With r²SCAN, we obtain for triclinic Mg5Ca3Si8O24 (space group P1, #1) a band-gap shift per unit pressure of 60.4 meV/GPa, a calculated volumetric deformation potential of the energy gap of -6.20 eV and a bulk modulus of 103 GPa.
Calculations on monoclinic CrLa4OS6 (space group Cm, #8) with r²SCAN yield a band-gap shift per unit pressure of -13.5 meV/GPa, a calculated volumetric deformation potential of the energy gap of 1.02 eV, a calculated volume deformation potential of the minimum direct band gap of 0.41 eV, a logarithmic volume derivative of the magnetic moment of 0.18 and a bulk modulus of 75.0 GPa.
Calculations on orthorhombic V2SiO5 (space group Fddd, #70) with r2SCAN+U yield a band-gap shift per unit pressure of -6.6 meV/GPa, a calculated volumetric deformation potential of the energy gap of 1.29 eV, a calculated volume deformation potential of the minimum direct band gap of 1.11 eV, a logarithmic volume derivative of the magnetic moment of 0.29 and a bulk modulus of 196 GPa.
Calculations on (NH3OH)2TiF6·2H2O (space group P21/c) with r2SCAN+U+rVV10 yield a band-gap shift per unit pressure of -36.6 meV/GPa, a calculated volumetric deformation potential of the energy gap of 0.91 eV, a calculated volume deformation potential of the minimum direct band gap of 0.93 eV and a bulk modulus of 24.8 GPa.
With r2SCAN+U, we obtain for tetragonal Cr2La2SrO7 (space group I4/mmm, #139) a band-gap shift per unit pressure of -32.3 meV/GPa, a calculated volumetric deformation potential of the energy gap of 5.43 eV, a calculated volume deformation potential of the minimum direct band gap of 5.32 eV, a logarithmic volume derivative of the magnetic moment of 0.25 and a bulk modulus of 168 GPa.
Calculations on KTlRuF6 (space group I-4m2) with r²SCAN yield a band-gap shift per unit pressure of -5.7 meV/GPa, a calculated volumetric deformation potential of the energy gap of 0.13 eV, a calculated volume deformation potential of the minimum direct band gap of 0.09 eV, a logarithmic volume derivative of the magnetic moment of 0.02 and a bulk modulus of 22.2 GPa.
With r²SCAN, we obtain for cubic CdMgRb2F6 (space group Fm-3m, #225) a band-gap shift per unit pressure of 62.0 meV/GPa, a calculated volumetric deformation potential of the energy gap of -4.41 eV, a calculated volume deformation potential of the minimum direct band gap of -4.41 eV and a bulk modulus of 71.0 GPa.
With r2SCAN+rVV10, we obtain for orthorhombic Cs8As2Te (space group Immm, #71) a band-gap shift per unit pressure of 60.4 meV/GPa, a calculated volumetric deformation potential of the energy gap of -0.85 eV, a calculated volume deformation potential of the minimum direct band gap of -1.32 eV and a bulk modulus of 14.0 GPa.
Calculations on trigonal K3V5O14 (potassium pentavanadate) (space group P31m, #157) with r²SCAN yield a band-gap shift per unit pressure of 11.4 meV/GPa, a calculated volumetric deformation potential of the energy gap of -0.31 eV, a calculated volume deformation potential of the minimum direct band gap of -0.25 eV and a bulk modulus of 26.7 GPa.
Calculations on trigonal IrFeCu2O4 (space group P-3m1, #164) with r2SCAN+U yield a band-gap shift per unit pressure of 0.1 meV/GPa, a calculated volumetric deformation potential of the energy gap of -0.02 eV, a calculated volume deformation potential of the minimum direct band gap of -0.78 eV, a logarithmic volume derivative of the magnetic moment of 0.08 and a bulk modulus of 163 GPa.
Calculations on orthorhombic CuGd2KS4 (space group Cmcm, #63) with r²SCAN yield a band-gap shift per unit pressure of -33.8 meV/GPa, a calculated volumetric deformation potential of the energy gap of 1.87 eV, a calculated volume deformation potential of the minimum direct band gap of 1.53 eV, a logarithmic volume derivative of the magnetic moment of 0.01 and a bulk modulus of 55.3 GPa.
With r²SCAN, we obtain for green phase CuDy2BaO5 (remark: 4f levels left out; 4f moments left out) a band-gap shift per unit pressure of 1.0 meV/GPa, a calculated volumetric deformation potential of the energy gap of -0.13 eV, a calculated volume deformation potential of the minimum direct band gap of -0.06 eV, a logarithmic volume derivative of the magnetic moment of 0.05 and a bulk modulus of 135 GPa.
Calculations on trigonal Pt2AgSe3 (space group P-3m1, #164) with r²SCAN yield a band-gap shift per unit pressure of -39.6 meV/GPa, a calculated volumetric deformation potential of the energy gap of 2.35 eV, a calculated volume deformation potential of the minimum direct band gap of 3.01 eV and a bulk modulus of 59.4 GPa.
With r²SCAN, we obtain for glauberite (sodium calcium sulfate) a band-gap shift per unit pressure of 95.5 meV/GPa, a calculated volumetric deformation potential of the energy gap of -4.54 eV, a calculated volume deformation potential of the minimum direct band gap of -4.95 eV and a bulk modulus of 47.5 GPa.
With r²SCAN, we obtain for Ce2SbON (space group I-4m2) a band-gap shift per unit pressure of 13.7 meV/GPa, a calculated volumetric deformation potential of the energy gap of -1.08 eV, a calculated volume deformation potential of the minimum direct band gap of -1.08 eV and a bulk modulus of 79.2 GPa.
With r2SCAN+rVV10, we obtain for monoclinic C13H11N3O3 (space group Pc, #7) a band-gap shift per unit pressure of -110 meV/GPa, a calculated volumetric deformation potential of the energy gap of 1.59 eV, a calculated volume deformation potential of the minimum direct band gap of 1.35 eV and a bulk modulus of 14.4 GPa.
With r2SCAN+rVV10, we obtain for triclinic IrY6I10 (space group P-1, #2) a band-gap shift per unit pressure of -35.7 meV/GPa, a calculated volumetric deformation potential of the energy gap of 0.75 eV, a calculated volume deformation potential of the minimum direct band gap of 0.78 eV, a logarithmic volume derivative of the magnetic moment of 0.25 and a bulk modulus of 21.1 GPa.
Calculations on hexagonal WLa3O6Cl3 (space group P6_3/m, #176) with r²SCAN yield a band-gap shift per unit pressure of -2.0 meV/GPa, a calculated volumetric deformation potential of the energy gap of 0.20 eV, a calculated volume deformation potential of the minimum direct band gap of 0.24 eV and a bulk modulus of 98.1 GPa.
Calculations on monoclinic C6H7IO3 (space group P2_1, #4) with r2SCAN+rVV10 yield a band-gap shift per unit pressure of -260 meV/GPa, a calculated volumetric deformation potential of the energy gap of 3.71 eV, a calculated volume deformation potential of the minimum direct band gap of 3.75 eV and a bulk modulus of 14.3 GPa.
With r2SCAN+rVV10, we obtain for monoclinic C4H16N2O8S2Zn (space group C2/m, #12) a band-gap shift per unit pressure of 76.3 meV/GPa, a calculated volumetric deformation potential of the energy gap of -1.51 eV, a calculated volume deformation potential of the minimum direct band gap of -1.66 eV and a bulk modulus of 19.7 GPa.
As measured, MnGa2Se4 (low-pressure tetragonal phase, I-4) has a bulk modulus of 44 GPa (high-pressure X-ray diffraction). With r2SCAN+rVV10, we obtain for tetragonal MnGa2Se4 (manganese gallium selenide) (space group P-42m, #111) a band-gap shift per unit pressure of 35.7 meV/GPa, a calculated volumetric deformation potential of the energy gap of -1.63 eV, a calculated volume deformation potential of the minimum direct band gap of -2.00 eV, a logarithmic volume derivative of the magnetic moment of 0.07 and a bulk modulus of 45.6 GPa.
In experiments on CdTe (4-coordinated), the bulk modulus is 42 GPa. In experiments on CdTe (F-43m), the pressure slope of the gap is 80 meV/GPa. Calculations on wurtzite cadmium telluride (space group P6_3mc, #186) with r2SCAN+rVV10 yield a band-gap shift per unit pressure of 76.4 meV/GPa, a calculated volumetric deformation potential of the energy gap of -3.24 eV, a calculated volume deformation potential of the minimum direct band gap of -3.24 eV and a bulk modulus of 42.3 GPa.
With r²SCAN, we obtain for monoclinic ZrCu2TeS2 (space group C2/m, #12) a band-gap shift per unit pressure of -71.0 meV/GPa, a calculated volumetric deformation potential of the energy gap of 2.71 eV, a calculated volume deformation potential of the minimum direct band gap of 1.71 eV and a bulk modulus of 38.1 GPa.
With r2SCAN+U, we obtain for monoclinic CoCa2SbO6 (space group P2_1/m, #11) a band-gap shift per unit pressure of 4.6 meV/GPa, a calculated volumetric deformation potential of the energy gap of -0.75 eV, a calculated volume deformation potential of the minimum direct band gap of -0.60 eV, a logarithmic volume derivative of the magnetic moment of -0.01 and a bulk modulus of 163 GPa.
With r2SCAN+rVV10, we obtain for monoclinic ZnN2H6Se4 (space group P2_1, #4) a band-gap shift per unit pressure of -94.1 meV/GPa, a calculated volumetric deformation potential of the energy gap of 1.77 eV and a bulk modulus of 18.8 GPa.
With r2SCAN+rVV10, we obtain for monoclinic SnGa2BaS6 (space group C2/c, #15) a band-gap shift per unit pressure of -0.3 meV/GPa, a calculated volumetric deformation potential of the energy gap of 0.02 eV, a calculated volume deformation potential of the minimum direct band gap of 0.02 eV and a bulk modulus of 52.8 GPa.
Calculations on AgP3O9 (space group C2221) with r²SCAN yield a band-gap shift per unit pressure of 36.2 meV/GPa, a calculated volumetric deformation potential of the energy gap of -2.16 eV, a calculated volume deformation potential of the minimum direct band gap of -2.04 eV, a logarithmic volume derivative of the magnetic moment of -0.63 and a bulk modulus of 59.5 GPa.
Calculations on orthorhombic Fe4Nd2Ba2O11 (space group Cmmm, #65) with r2SCAN+U (remark: 4f levels left out; 4f moments left out) yield a band-gap shift per unit pressure of -7.2 meV/GPa, a calculated volumetric deformation potential of the energy gap of 1.14 eV, a logarithmic volume derivative of the magnetic moment of 0.14 and a bulk modulus of 159 GPa.
Calculations on orthorhombic VScF7 (space group Cmcm, #63) with r2SCAN+U yield a band-gap shift per unit pressure of -14.3 meV/GPa, a calculated volumetric deformation potential of the energy gap of 1.24 eV, a calculated volume deformation potential of the minimum direct band gap of 1.24 eV, a logarithmic volume derivative of the magnetic moment of 0.19 and a bulk modulus of 86.4 GPa.
With r²SCAN, we obtain for ScSbO3 (space group C2/c) a band-gap shift per unit pressure of -34.3 meV/GPa, a calculated volumetric deformation potential of the energy gap of 2.39 eV, a calculated volume deformation potential of the minimum direct band gap of 2.42 eV and a bulk modulus of 69.7 GPa.
Calculations on monoclinic HgReO4 (mercury(I) perrhenate) (space group P2_1/c, #14) with r2SCAN+rVV10 yield a band-gap shift per unit pressure of -113 meV/GPa, a calculated volumetric deformation potential of the energy gap of 2.78 eV, a calculated volume deformation potential of the minimum direct band gap of 2.78 eV and a bulk modulus of 24.7 GPa.
Calculations on tetragonal Ag2SrO2 (space group I4_1/amd, #141) with r²SCAN yield a band-gap shift per unit pressure of -3.8 meV/GPa, a calculated volumetric deformation potential of the energy gap of 0.25 eV, a calculated volume deformation potential of the minimum direct band gap of 0.25 eV and a bulk modulus of 64.8 GPa.